Computed values

With r2SCAN+rVV10, we obtain for AgGe$_{5}$Te$_{6}$ [C2/m] a volume per atom of 26 Å3/atom.

Calculations on Co7O2(AsO6)(AsO4) [Imma] with r2SCAN+U yield a volume per atom of 11 Å3/atom.

With PBEsol, we obtain for K$_{2}$AcYSe$_{4}$ [P2/m] a volume per atom of 31 Å3/atom.

With PBEsol, we obtain for Pb4Ge7C5 [Pm] a volume per atom of 19 Å3/atom.

With r2SCAN, we obtain for post-perovskite MgGeO$_{3}$ [Cmcm] a volume per atom of 9 Å3/atom. Measurements on MgGeO3 (C2/c) find a volume of 10.88 Å³/atom (293 K, diffraction).

Calculations on Rb$_{3}$Li$_{4}$TlCo$_{6}$W$_{4}$O$_{22}$ [P1] with r2SCAN+U yield a volume per atom of 16 Å3/atom.

Calculations on Fe$_{4}$Co$_{5}$ [I4/mmm] with PBEsol yield a volume per atom of 11 Å3/atom.

Calculations on Pb$_{2}$S [P4/nmm] with r2SCAN+rVV10 yield a volume per atom of 28 Å3/atom.